Measured properties

When SnHg7P4Br6 (P213, Z = 4, diffraction) is measured, the conventional cell volume is 1948 Å³, or 27.06 Å³ per atom. When H16PbC4I4N2O2 (P21/c, Z = 2, 293 K, diffraction) is measured, the conventional cell volume is 813.3 Å³, or 14.02 Å³ per atom. When PrRu4B4 (LuRu4B4 type, I41/acd, 72 atoms per cell) is measured, the conventional cell volume is 848.6 Å³, or 11.79 Å³ per atom. Researchers measured K2GeF6 (P-3m1, 9 atoms per cell, diffraction) and found that its conventional cell volume is 127.2 Å³, or 14.13 Å³ per atom. When Sr2BrN (R-3m, hexagonal axes, 12 atoms per cell, diffraction) is measured, the conventional cell volume is 292.5 Å³, or 24.37 Å³ per atom. Researchers measured Ba4MnGa2S6F4 (Cmce, Z = 4, 293 K, diffraction) and found that its conventional cell volume is 1485 Å³, or 21.83 Å³ per atom. When K3BSb4O13 (P-1, 42 atoms per cell, diffraction) is measured, the conventional cell volume is 598.7 Å³, or 14.25 Å³ per atom. Researchers measured NaNd3GeS7 (hexagonal, P63, 24 atoms per cell, single crystal) and found that its conventional cell volume is 509.7 Å³, or 21.24 Å³ per atom. When Tl2PtC4N4 (P21/c, 22 atoms per cell, diffraction) is measured, the conventional cell volume is 432.5 Å³, or 19.66 Å³ per atom. Researchers measured PrZnSbO (P4/nmm, Z = 2, powder, 293 K, X-ray diffraction) and found that its conventional cell volume is 164.8 Å³, or 20.60 Å³ per atom. When CuH14C6N2Cl2 (P212121, 100 atoms per cell, 296 K, diffraction) is measured, the conventional cell volume is 965.5 Å³, or 9.66 Å³ per atom. Researchers measured HoH3 (P-3c1, 24 atoms per cell, diffraction) and found that its conventional cell volume is 226.1 Å³, or 9.42 Å³ per atom. When CrCoO4 (Cmcm, 24 atoms per cell, diffraction) is measured, the conventional cell volume is 286.1 Å³, or 11.92 Å³ per atom. Researchers measured NaAlSi2O6 (C2/c, 40 atoms per cell, 259 K, diffraction) and found that its conventional cell volume is 401.8 Å³, or 10.05 Å³ per atom. When TiZn2O4 (alloy, Fd-3m, Z = 8, neutron diffraction) is measured, the conventional cell volume is 607.5 Å³, or 10.85 Å³ per atom. Researchers measured Tl4HgBr6 (P4/mnc, 22 atoms per cell, diffraction) and found that its conventional cell volume is 710.3 Å³, or 32.29 Å³ per atom.